Computed values

PbEuI4 [C2/m] by r²SCAN+rVV10 → average electron effective mass 0.48 m_e
orthorhombic BaI₂(100)/cubic BaO(100) by r²SCAN+rVV10 → ideal work of separation (W_sep) 0.175 J m-2, shortest film–substrate distance 3.36 angstrom, interfacial dipole shift 0.359 eV
BaIn₈ [I4/mmm] by r2SCAN meta-GGA → electronic density of states at the Fermi level N(E_F) 0.42 per eV per atom
MnTi₂GeO₆ [R3] by r²SCAN+U and HSE06 → frequency of the strongest IR mode 284 1/cm, intensity of the strongest IR band 5286 km/mol, IR intensity summed over all modes 14468 km/mol, frequency of the highest polar LO mode 736 1/cm
La2Cu4P3 [I-4m2], on the lattice of La2Pd4P3 by HSE06 hybrid DFT → calculated bandgap energy 0.00 eV
Hf₂V₃Ge₄ [P2₁/c] by r2SCAN meta-GGA → unscreened plasma frequency 2.80 eV, r.m.s. Fermi speed 3.02 ×10⁵ m/s, product of electrical resistivity ρ and carrier mean free path λ 19.9 ×10⁻¹⁶ Ω m², minimum unscreened plasma frequency 2.63 eV, largest intraband plasma frequency 2.91 eV, electrical resistivity times electron mean free path (ρ·λ) for transport along the best axis 18.7 ×10⁻¹⁶ Ω m²
lanthanum magnesium titanate [P2₁/c], electron transport by HSE06 + spin-orbit coupling → maximum power factor per unit relaxation time (PF/τ) at room temperature 13 ×10¹⁰ W/(m K² s), maximum power factor per unit relaxation time (PF/τ) at 600 K 21 ×10¹⁰ W/(m K² s), maximum power factor per unit relaxation time (PF/τ) at 900 K 22 ×10¹⁰ W/(m K² s)
Ce₂Rh₆H [Fm-3m] by r2SCAN meta-GGA → unscreened intraband plasma energy 5.48 eV, lowest plasmon energy 10.36 eV, localized surface plasmon resonance quality factor −ε_1/ε_2 at 633 nm 0.49, solar-weighted absorptance of an optically thick sample 40 %, T_lum (film thickness 10 nm) 33 %, mean imaginary part of the interband dielectric function from 800 to 2500 nm 36
tetragonal calcium tungstate, using the r²SCAN-relaxed structure by RPA → formation energy per atom -2.79 eV/atom; vs lab value: formation enthalpy = -1645 kJ/mol (298 K, Barin's thermochemical tables)
magnesium aluminate [Cmcm], O vacancy (V_O), at (0, 0.27, 0.61), Wyckoff 8f by r²SCAN with HSE06 band edges (remark: further charges may be stable) → zero-phonon transition energy for electron capture by the q = +2 defect 3.57 eV, reorganisation energy λ for electron capture by a centre of charge +2 1.73 eV, average phonon energy ⟨ħω⟩ for electron trapping at a defect of charge +2 72 meV, lower-bound Huang-Rhys factor for capture of an electron by the defect with charge +2 23.8, classical nonradiative multiphonon (NMP) barrier for electron capture in charge state +2 0.49 eV, peak photon energy emitted if electron capture by the +2 charge state is radiative 1.85 eV
ScAlSe₃ [Ama2], electron transport by HSE06 + spin-orbit coupling → thermopower S with 1e+18 carriers/cm³ at 600 K -643 μV/K, thermopower S with 1e+19 carriers/cm³ at 600 K -445 μV/K, thermopower S with 1e+20 carriers/cm³ at 600 K -253 μV/K, thermopower S with 1e+21 carriers/cm³ at 600 K -111 μV/K
Y₁₂SnSi₄S₂₈ [P1] by r2SCAN meta-GGA → elastic shear modulus 33.3 GPa, elastic modulus (E) 85.9 GPa, Poisson's ratio (μ) 0.29, volumetric mass density 3.79 g/cc, hydrostatic bulk modulus 68.4 GPa, universal anisotropy factor A_U 0.49
MnSn₄Te₅ [I4] by PET-OMat-S (machine-learned potential) (remark: not the ground state; without LO-TO splitting) → highest phonon wavenumber at q = 0 (without LO–TO splitting) 125 1/cm
Mg₂AsPO₇ [Cm], electron transport by r²SCAN + spin-orbit coupling → thermopower S with 1e+18 carriers/cm³ at 600 K -498 μV/K, thermopower S with 1e+19 carriers/cm³ at 600 K -302 μV/K, thermopower S with 1e+20 carriers/cm³ at 600 K -128 μV/K
K₄ZnSb₂ [R-3m], Ga-for-Zn substitution (Ga_Zn), 1 out of 4 by HSE06 hybrid DFT (remark: doubtful: differences from other cells or methods may come from unequal k-meshes, smearings or other settings) → calculated widest band gap in the vicinity of the Fermi level 0.975 eV
ordered CrZr₀.₅Ti₀.₅N₂ [C2/m], UUD spin structure by r2SCAN meta-GGA → magnetic moment 0.03 μB per atom
hafnium disulfide [Fd-3m], Hf vacancy (V_Hf), optimal growth conditions for forming the defect by r²SCAN with HSE06 band edges (remark: further charges may be stable) → E_f(q = +2, E_F = E_VBM) 1.77 eV, E_f(q = +1, E_F = E_VBM) 2.48 eV, E_f(q = 0, E_F = E_VBM) 2.85 eV, E_f(q = -2, E_F = E_VBM) 4.84 eV, E_f(q = -4, E_F = E_VBM) 6.93 eV
Ba₂LuInSe₅ [Cmc2₁], calculated at 600 K by r²SCAN+rVV10 → 50% quantile of the κ_L-weighted phonon frequency distribution 34 1/cm, 90% quantile of the κ_L-weighted phonon frequency distribution 88 1/cm
Li2MnF5 [C2/c] by r²SCAN+U → axial strain ε_a (%) at a volume strain of 1% 0.53, relative change in lattice constant b (%) for a volume expansion of 1% 0.17, percent expansion of the c axis for 1% volume expansion 0.35
Na₂CaPuCl₈ [P2/m] by r²SCAN+U → magnetic moment 0.33 μB per atom
ScHf₂Zr₅ [I4/mmm] by r2SCAN meta-GGA → density of states at the Fermi level with spin-orbit coupling 1.44 per eV per atom, spin-orbit-corrected cohesive energy E_coh 5.42 eV/atom
ordered In₀.₄Ga₀.₆As [Imm2], (001) plane strained biaxially by +2% by GFN1-xTB (tight binding) → total energy per atom referenced to zero strain 4.432 meV atom⁻¹, mean in-plane stress σ_∥ (positive = tensile) 1.413 GPa
Mn₄Ni₁₅Ga [P4/mmm] by r2SCAN meta-GGA → unscreened plasma frequency 4.60 eV, r.m.s. Fermi speed 4.35 ×10⁵ m/s, product of electrical resistivity ρ and carrier mean free path λ 12.0 ×10⁻¹⁶ Ω m², minimum unscreened plasma frequency 4.21 eV, largest intraband plasma frequency 4.78 eV, electrical resistivity times electron mean free path (ρ·λ) for transport along the best axis 10.7 ×10⁻¹⁶ Ω m²
crystalline Hf3VC4 on amorphous HfO2 with 7 O/nm² between them by r²SCAN with HSE06 band edges (remark: a learned potential made the glass; doubtful) → hole injection barrier 4.142 eV
In4Al2NSbAs4 [Pm], +1.5% uniaxial strain along [100], other dimensions held by GGA-PBEsol (remark: without LO-TO splitting) → highest phonon wavenumber at q = 0 (without LO–TO splitting) 479 1/cm
cristobalite-like germanium diselenide [I-42d] by r²SCAN+rVV10 → formation energy per atom -0.30 eV/atom; vs lab value: GeSe2 (phase not stated): formation enthalpy = -93.2 kJ/mol (single crystal, 298.15 K, mean of two discrepant calorimetric methods, uncertainty 12 kJ/mol, fluorine combustion)
NiPtO4 [Cmmm], at 300 K by r²SCAN+U → v_median of heat carriers along the axis of smallest κ 1.9 km/s, median lifetime of phonons carrying heat along the worst-conducting direction 28 ps
K4InI5 [R-3m] by r²SCAN+rVV10 → centroid of the occupied I 5p PDOS (E_VBM = 0) -1.63 eV
Zr₃NiRhPdAl₃ [P-6] by r2SCAN meta-GGA → electronic density of states at the Fermi level N(E_F) 0.38 per eV per atom
Na4Y3NpSe8 [R-3m] by r²SCAN+rVV10 → splitting between the top valence band and the next same-spin band 0.05 eV
(110)-oriented HfV₄O₁₂ surface [Pbcn] by r2SCAN meta-GGA (remark: perhaps lowered by a distortion) → surface energy σ 0.41 J m-2
CrRh2Te4 [C2/m], -1% biaxial strain in the (100) plane by PBEsol+DMFT → long-time d-shell moment in the paramagnet (maximum over sites) 3.411 Bohr magnetons, largest instantaneous d-shell moment m_inst 3.641 Bohr magnetons